Calculated properties

Li$_2$PdF$_4$ (space group P2$_1$/c, No. 14) / DFT (r2SCAN) / volume: 12 Å³/atom
LaAlGe (space group I4$_1$md, No. 109), external pressure of 1.5 GPa / DFT (PBE) (remark: doubtful) / density of states within about 0.2 eV of the Fermi level: 0.154 states/eV per atom
Ca$_2$SbH$_2$ (space group I4/mmm, No. 139) / DFT (r2SCAN) / net moment: 0.0 μB/atom
Na$_{10}$Ba$_2$O$_7$ (space group Cm, No. 8) / DFT (r2SCAN) / energy of formation: -1.6 eV/atom
GeSnO4 (space group Cmmm), (010) surface, 6.6 Å film / HSE06@PBE / surface electron affinity: 6.2 eV
Y3C4S (space group I4/mmm) / DFT (r2SCAN) / volume: 16 Å³/atom
Pd$_2$SeS$_4$ (space group Cmcm, No. 63) / r2SCAN+rVV10 / net moment: 0.0 μB/atom
Ta$_2$RuPt (space group I4/mmm, No. 139) / DFT (r2SCAN) / lowest optical phonon at the zone centre (negative if imaginary): 111.1 cm⁻¹
FeCo$_3$ (space group Immm, No. 71) / DFT (r2SCAN) / energy of formation: -0.1 eV/atom
wurtzite MgO (space group P63mc) / SevenNet-l3i5 (machine-learned potential) / volume: 12 Å³/atom; vs experiment: MgO (Fm-3m): volume 9.34 Å³/atom (diffraction)
Cs$_2$S$_2$ (space group P6$_3$/mmc, No. 194) / r2SCAN+rVV10 / bulk modulus: 16 GPa
Y$_4$Sc$_3$As$_3$ (space group P6$_3$mc, No. 186) / DFT (PBE) / density: 4.91 g/cm³ / energy above competing phases: 62 meV/atom / cohesive energy: 4.68 eV/atom / states at Fermi level: 0.91 per eV per atom
SiGe (space group R$\bar{3}$m, No. 166), +1% uniaxial deformation along [11$\bar{2}$0] / HSE06@PBE / calculated band gap: 0.9 eV; vs experiment: Si0.5Ge0.5 (alloy, amorphous): optical gap 1.43 eV (film, hydrogenated a-Si,Ge:H, about 50 at.% Ge, magnetron sputtered, Tauc plot)
Cu$_2$NiCo$_3$S$_8$ (space group R3m, No. 160) / DFT (r2SCAN) / largest atomic moment: 0.55 μB / magnetisation: 0.00 T / size of the spin polarisation at Fermi level: 0.0 % / lead of parallel spins over the best other order: -7 meV per magnetic atom
Pb$_2$FeWO$_6$ (space group Pnma, No. 62) / r2SCAN+U+rVV10 / net moment: 0.0 μB/atom
ThSe$_2$ (space group Pnma, No. 62) / r2SCAN+rVV10 / lowest optical vibration at Γ: 41 cm⁻¹ / highest vibration at Γ, with the longitudinal shift: 231 cm⁻¹ / mean frequency of the polar vibrations: 99 cm⁻¹